Calculated properties

We ran DFT-r2SCAN on the scandium ruthenium zinc carbide Sc<sub>2</sub>RuZnC (space group #123) and found that its E_above_hull is 29 meV atom⁻¹, its cohesion energy is 5.22 eV per atom, its electronic density of states at the Fermi level N(E<sub>F</sub>) is 0.24 per eV per atom, its bare electronic specific heat coefficient γ is 2.90 mJ/(mol K²) and its density is 5.61 g cm⁻³. When the Pd-Ga-Sn compound Pd<sub>7</sub>Ga<sub>2</sub>Sn (space group #139) is calculated with DFT-r2SCAN, the E_above_hull is 58 meV atom⁻¹, the cohesion energy is 4.29 eV per atom, the electronic density of states at the Fermi level N(E<sub>F</sub>) is 0.24 per eV per atom, the bare electronic specific heat coefficient γ is 5.6 mJ/(mol K²), the density is 10.3 g cm⁻³ and the DFT+SOC formation energy is -0.524 eV per atom. We ran r2SCAN+rVV10 on the cadmium indium selenide CdIn<sub>2</sub>Se<sub>4</sub> (space group #121) and found that its S<sub>vib</sub>(50 K) is 51.1 J/(mol K), its S<sub>vib</sub>(100 K) is 120.4 J/(mol K), its S<sub>vib</sub>(200 K) is 221.2 J/(mol K), its S<sub>vib</sub>(298 K) is 286.3 J/(mol K), its S<sub>vib</sub>(600 K) is 406.0 J/(mol K) and its S<sub>vib</sub>(1000 K) is 494.2 J/(mol K). When Ba<sub>2</sub>NBr (space group #166) is calculated with r2SCAN+rVV10, the isochoric heat capacity C<sub>V</sub> at T = 50 K is 49.2 J/(mol K), the isochoric heat capacity C<sub>V</sub> at T = 100 K is 76.4 J/(mol K), the isochoric heat capacity C<sub>V</sub> at T = 200 K is 91.6 J/(mol K), the isochoric heat capacity C<sub>V</sub> at T = 298 K is 95.6 J/(mol K), the isochoric heat capacity C<sub>V</sub> at T = 600 K is 98.8 J/(mol K) and the isochoric heat capacity C<sub>V</sub> at T = 1000 K is 99.2 J/(mol K). When the Rh-Pd-Cu compound RhPd<sub>6</sub>Cu (space group #123) is calculated with DFT-r2SCAN, the E_above_hull is 34 meV atom⁻¹, the cohesion energy is 4.24 eV per atom, the electronic density of states at the Fermi level N(E<sub>F</sub>) is 0.96 per eV per atom, the bare electronic specific heat coefficient γ is 18.08 mJ/(mol K²) and the density is 11.54 g cm⁻³. We ran DFT-r2SCAN on MgZr(BO<sub>3</sub>)<sub>2</sub> (space group #148) and found that its S<sub>vib</sub>(50 K) is 4 J/(mol K), its S<sub>vib</sub>(100 K) is 25 J/(mol K), its S<sub>vib</sub>(200 K) is 82 J/(mol K), its S<sub>vib</sub>(298 K) is 136 J/(mol K), its S<sub>vib</sub>(600 K) is 266 J/(mol K) and its S<sub>vib</sub>(1000 K) is 380 J/(mol K). We ran PBEsol+DMFT on the Ti-Au compound Ti<sub>2</sub>Au<sub>3</sub> (space group #139) and found that its Sommerfeld constant is 20.725 mJ/(mol K²). We ran r2SCAN+rVV10 on VS<sub>4</sub>Br (space group #15) and found that its E_above_hull is 90 meV atom⁻¹, its cohesion energy is 3.66 eV per atom, its electronic density of states at the Fermi level N(E<sub>F</sub>) is 0.05 per eV per atom, its bare electronic specific heat coefficient γ is 0.78 mJ/(mol K²) and its density is 3.21 g cm⁻³. When ordered YP<sub>0.25</sub>Sb<sub>0.75</sub> (space group #65) is calculated with DFT-r2SCAN, the lowest optical phonon frequency at Γ (imaginary shown as negative) is 74.16 cm-1, the average linear thermal expansion coefficient at 300 K is 10.77 ppm/°C, the Grüneisen constant γ at 300 K is 1.567, the heat capacity at constant pressure (300 K) is 48.72 J/(mol K) and the S(298.15 K) is 73.58 J/(mol K). We ran PBEsol+DMFT on the manganese aluminum germanide MnAl<sub>6</sub>Ge<sub>2</sub> (space group #189) and found that its Sommerfeld constant is 14.427 mJ/(mol K²). When Ca3Au4Sn4 (space group Immm) is calculated with DFT-r2SCAN, the E_above_hull is 82 meV atom⁻¹, the cohesion energy is 3.60 eV per atom, the electronic density of states at the Fermi level N(E<sub>F</sub>) is 0.37 per eV per atom, the bare electronic specific heat coefficient γ is 9.7 mJ/(mol K²), the density is 8.70 g cm⁻³ and the DFT+SOC formation energy is -0.615 eV per atom. We ran DFT-r2SCAN on the manganese gold gallium carbide Mn<sub>4</sub>AuGaC<sub>2</sub> (space group #187) and found that its E_above_hull is 72 meV atom⁻¹, its cohesion energy is 4.44 eV per atom, its electronic density of states at the Fermi level N(E<sub>F</sub>) is 0.14 per eV per atom, its bare electronic specific heat coefficient γ is 2.72 mJ/(mol K²), its density is 8.98 g cm⁻³ and its DFT+SOC formation energy is -0.148 eV per atom. When the barium strontium indium nitride Ba<sub>2</sub>Sr<sub>2</sub>In<sub>2</sub>N (space group #141) is calculated with DFT-r2SCAN, the E_above_hull is 31 meV atom⁻¹, the cohesion energy is 3.06 eV per atom, the electronic density of states at the Fermi level N(E<sub>F</sub>) is 0.63 per eV per atom, the bare electronic specific heat coefficient γ is 10.43 mJ/(mol K²) and the density is 5.12 g cm⁻³. When Ti<sub>9</sub>C<sub>4</sub>O<sub>2</sub> (space group #165) is calculated with DFT-r2SCAN, the E_above_hull is 91 meV atom⁻¹, the cohesion energy is 6.52 eV per atom, the electronic density of states at the Fermi level N(E<sub>F</sub>) is 0.69 per eV per atom, the bare electronic specific heat coefficient γ is 24.4 mJ/(mol K²) and the density is 4.86 g cm⁻³. We ran DFT-r2SCAN on the zirconium vanadium boride ZrV<sub>2</sub>B<sub>4</sub> (space group #71) and found that its E_above_hull is 124 meV atom⁻¹, its cohesion energy is 6.54 eV per atom, its electronic density of states at the Fermi level N(E<sub>F</sub>) is 0.19 per eV per atom, its bare electronic specific heat coefficient γ is 3.22 mJ/(mol K²) and its density is 5.83 g cm⁻³. We ran first-order quasi-harmonic phonons in HSE06 (with r2SCAN's k-mesh correction) on calcio-olivine (Ca<sub>2</sub>SiO<sub>4</sub>) and found that its orientationally averaged CLTE at T = 300 K calculated with HSE06 is 8.7 ppm/°C, its mean linear thermal expansion coefficient from 300 to 1000 K calculated with HSE06 is 10.2 ppm/°C, its average Grüneisen parameter at 300 K (HSE06) is 1.11, its HSE06 thermal pressure coefficient at 300 K is 2.39 MPa/K, its HSE06-calculated bulk modulus in the Reuss approximation at T = 300 K is 89.8 GPa and its constant-pressure heat capacity C<sub>p</sub> at 300 K (HSE06) is 126.7 J/(mol K). As measured, it has a heat capacity of 30.27 cal/(mol K) (γ, 298 K). As measured, Ca2SiO4 (P21/c) has a linear thermal expansion coefficient of 14.1 10⁻⁶/K (295 to 923 K, high-temperature powder X-ray diffraction at ambient pressure) and a bulk modulus of 103 GPa (powder). When the Hf-Au-In compound Hf<sub>2</sub>Au<sub>6</sub>In (space group #12) is calculated with DFT-r2SCAN, the E_above_hull is 27 meV atom⁻¹, the cohesion energy is 4.42 eV per atom, the electronic density of states at the Fermi level N(E<sub>F</sub>) is 0.24 per eV per atom, the bare electronic specific heat coefficient γ is 5.13 mJ/(mol K²), the density is 16.44 g cm⁻³ and the DFT+SOC formation energy is -0.484 eV per atom. When Zr2Ni2Rh4B (space group I4/mmm) is calculated with DFT-r2SCAN, the E_above_hull is 0.0 meV atom⁻¹, the cohesion energy is 6.19 eV per atom, the electronic density of states at the Fermi level N(E<sub>F</sub>) is 0.55 per eV per atom, the bare electronic specific heat coefficient γ is 11.61 mJ/(mol K²) and the density is 9.79 g cm⁻³. We ran r2SCAN+rVV10 on InPSe₂S₂ (space group P1) and found that its isochoric heat capacity C<sub>V</sub> at T = 50 K is 48.0 J/(mol K), its isochoric heat capacity C<sub>V</sub> at T = 100 K is 84.0 J/(mol K), its isochoric heat capacity C<sub>V</sub> at T = 200 K is 119.4 J/(mol K), its isochoric heat capacity C<sub>V</sub> at T = 298 K is 133.2 J/(mol K), its isochoric heat capacity C<sub>V</sub> at T = 600 K is 145.2 J/(mol K) and its isochoric heat capacity C<sub>V</sub> at T = 1000 K is 148.2 J/(mol K). When the cesium dysprosium sulfide CsDyS<sub>2</sub> (space group #194) is calculated with r2SCAN+rVV10, the S<sub>vib</sub>(50 K) is 22.0 J/(mol K), the S<sub>vib</sub>(100 K) is 57.6 J/(mol K), the S<sub>vib</sub>(200 K) is 112.0 J/(mol K), the S<sub>vib</sub>(298 K) is 148.8 J/(mol K), the S<sub>vib</sub>(600 K) is 216.4 J/(mol K) and the S<sub>vib</sub>(1000 K) is 266.8 J/(mol K). When NiPdPtCu (space group I-4m2) is calculated with DFT-r2SCAN, the E_above_hull is 25 meV atom⁻¹, the cohesion energy is 4.68 eV per atom, the electronic density of states at the Fermi level N(E<sub>F</sub>) is 0.68 per eV per atom, the bare electronic specific heat coefficient γ is 6.40 mJ/(mol K²), the density is 13.34 g cm⁻³ and the DFT+SOC formation energy is -0.096 eV per atom. When Mn2CoIn (space group Imm2) is calculated with DFT-r2SCAN, the E_above_hull is 124 meV atom⁻¹, the cohesion energy is 3.44 eV per atom, the electronic density of states at the Fermi level N(E<sub>F</sub>) is 0.35 per eV per atom, the bare electronic specific heat coefficient γ is 3.32 mJ/(mol K²) and the density is 7.78 g cm⁻³. When Y2TiSi2 (space group P4/mbm) is calculated with DFT-r2SCAN, the E_above_hull is 51 meV atom⁻¹, the cohesion energy is 5.21 eV per atom, the electronic density of states at the Fermi level N(E<sub>F</sub>) is 0.44 per eV per atom, the bare electronic specific heat coefficient γ is 5.15 mJ/(mol K²) and the density is 4.40 g cm⁻³. When MgHfRh4Zn2 (space group P4/mmm) is calculated with PBEsol+DMFT, the Sommerfeld constant is 6.992 mJ/(mol K²). We ran DFT-PBEsol on the Li-Pt-In compound LiPtIn<sub>2</sub> (space group #225) and found that its lowest optical phonon frequency at Γ (imaginary shown as negative) is 112.9 cm-1, its average linear thermal expansion coefficient at 300 K is 16.21 ppm/°C, its Grüneisen constant γ at 300 K is 2.125, its heat capacity at constant pressure (300 K) is 97.48 J/(mol K) and its S(298.15 K) is 154.12 J/(mol K). When the Ca-Co-Pd-Zn compound Ca<sub>2</sub>CoPdZn (space group #44) is calculated with PBEsol+DMFT, the Sommerfeld constant is 12.495 mJ/(mol K²). We ran r2SCAN+rVV10 on PuMg2Sb2 (space group P-3m1) and found that its E_above_hull is 0.0 meV atom⁻¹, its cohesion energy is 3.29 eV per atom, its electronic density of states at the Fermi level N(E<sub>F</sub>) is 0.39 per eV per atom, its bare electronic specific heat coefficient γ is 4.65 mJ/(mol K²), its density is 6.37 g cm⁻³ and its DFT+SOC formation energy is -0.665 eV per atom. When the Ti-Fe-Co-Au compound TiFe<sub>3</sub>CoAu (space group #160) is calculated with PBEsol+DMFT, the Sommerfeld constant is 131.70 mJ/(mol K²). We ran PBEsol+DMFT on Al3NiPt (space group P3m1) and found that its Sommerfeld constant is 2.575 mJ/(mol K²). We ran DFT-r2SCAN on Hf<sub>4</sub>Al<sub>2</sub>CN (space group #164) and found that its E_above_hull is 56 meV atom⁻¹, its cohesion energy is 6.60 eV per atom, its electronic density of states at the Fermi level N(E<sub>F</sub>) is 0.37 per eV per atom, its bare electronic specific heat coefficient γ is 6.96 mJ/(mol K²), its density is 10.26 g cm⁻³ and its DFT+SOC formation energy is -0.969 eV per atom. When BaCu3O4 (space group Cmmm) (+2.25% uniaxial strain along [001]) is calculated with PBEsol+DMFT, the Sommerfeld constant is 24.520 mJ/(mol K²). When AgSiP (space group #160) is calculated with DFT-r2SCAN, the isochoric heat capacity C<sub>V</sub> at T = 50 K is 22.2 J/(mol K), the isochoric heat capacity C<sub>V</sub> at T = 100 K is 36.0 J/(mol K), the isochoric heat capacity C<sub>V</sub> at T = 200 K is 55.2 J/(mol K), the isochoric heat capacity C<sub>V</sub> at T = 298 K is 63.9 J/(mol K), the isochoric heat capacity C<sub>V</sub> at T = 600 K is 71.7 J/(mol K) and the isochoric heat capacity C<sub>V</sub> at T = 1000 K is 73.8 J/(mol K).